Crystal; Symmetry; System; Theory; Calculated smallest direct gap [eV]; measured
CuNbO3; P21/c; -2% biaxial strain in the (001) plane; mBJ; 0.667; unstrained CuNbO3 (C2/m): smallest direct gap 2.09 eV (powder, diffuse reflectance)
KSeO₄; P1̄; +0.75% uniaxial strain along [100]; GGA-PBEsol; 3.160; -
tin dibromide; Pnma; -; DFT-LDA; 2.331; band gap 3.4 eV
C18H10Cl2O2S2; P-1; -1.5% uniaxial strain along [100]; DD-PBE0; 2.906; unstrained C18H10Cl2O2S2 (P-1): optical gap 2.08 eV (295 K, optical spectroscopy)
Sr₂SeTe; P4/mmm; -; ωB97X; 6.988; -
Cu3Al2GaSe6; C2; on the lattice of Cu3Al2InSe6; r2SCAN0; 2.359; -
Sr₂AgAs; R3̄m; -; HSE; 1.154; -
GaSnSe3; P-31m; -; HSE12s; 1.100; -